composition, source, conventional cell volume [Å³]
"Ag3RuO4 (P4122, 32 atoms per cell, 293 K, diffraction)", experimental, 424.9